DFT results

r²SCAN run on SnSc2LiO (P4/mmm) finished: calculated band gap with spin-orbit coupling = 0.00 eV
r²SCAN run on TiIr2Al3 (Pmc21) finished: calculated band gap with spin-orbit coupling = 0.00 eV
HSE run on Ba4YBi3O12 (Im-3m) finished: calculated band gap with spin-orbit coupling = 0.00 eV
HSE run on Bi2Po3 (R-3m) finished: calculated band gap with spin-orbit coupling = 0.00 eV
r²SCANh run on Ga12CdP12S (R3) finished: calculated band gap with spin-orbit coupling = 2.36 eV, density = 4.21 g/cm³, energy above competing phases = 31 meV/atom
r²SCAN run on Hf4ZnN2S (P-6m2) finished: calculated band gap with spin-orbit coupling = 0.00 eV
r²SCAN run on Zn2Au5Sr5 (C2/m) finished: calculated band gap with spin-orbit coupling = 0.00 eV
HSE run on Mn5SnBr12 (C2/m) finished: calculated band gap with spin-orbit coupling = 3.45 eV
r²SCAN run on PtPdCaGe2 (I-4m2) finished: calculated band gap with spin-orbit coupling = 0.00 eV
r²SCAN run on TaMo3BeB3 (Amm2) finished: calculated band gap with spin-orbit coupling = 0.00 eV
HSE run on Mo3Te4S2 (P3m1) finished: calculated band gap with spin-orbit coupling = 0.00 eV
HSE run on Cd0.257Mg0.743Se (F-43m), random alloy finished: calculated band gap with spin-orbit coupling = 2.86 eV, calculated gap bowing = 0.69 eV
r²SCAN run on Ca3Au4Zn2 (C2/m) finished: calculated band gap with spin-orbit coupling = 0.00 eV
r²SCAN run on Al2AuIr2NiTi2 (P-4m2) finished: calculated band gap with spin-orbit coupling = 0.00 eV
r²SCAN run on Pt2Pd6Cr (P-1) finished: calculated band gap with spin-orbit coupling = 0.00 eV
r²SCAN run on AlHf4C3 (P6_3/mmc) finished: calculated band gap with spin-orbit coupling = 0.00 eV
r²SCAN+rVV10 run on LaSb2P (Pm) finished: calculated band gap with spin-orbit coupling = 0.00 eV
r²SCAN run on Rh7Hf4Ge6 (Im-3m) finished: calculated band gap with spin-orbit coupling = 0.00 eV
r²SCAN run on In3Pt12Cr (P4/mmm) finished: calculated band gap with spin-orbit coupling = 0.00 eV
r²SCAN+rVV10 run on SrCuBi (P-6m2) finished: calculated band gap with spin-orbit coupling = 0.00 eV
HSEsol run on Tl2Ag7Zn16Al7Te32 (Cm) finished: calculated band gap with spin-orbit coupling = 1.44 eV, density = 5.74 g/cm³
HSE run on Hf0.975Si0.025O2 (P2_1/c), random alloy finished: calculated band gap with spin-orbit coupling = 5.68 eV, calculated least direct gap = 5.78 eV
dielectric-dependent hybrid r²SCAN run on silver aluminum sulfide (I-42d) finished: calculated band gap with spin-orbit coupling = 3.83 eV [experimental value: band gap 3.13 eV (single crystal, room-temperature gap)]
HSE run on Bi1.5As0.5S3 (Pnma), random alloy finished: calculated band gap with spin-orbit coupling = 1.66 eV, calculated least direct gap = 2.21 eV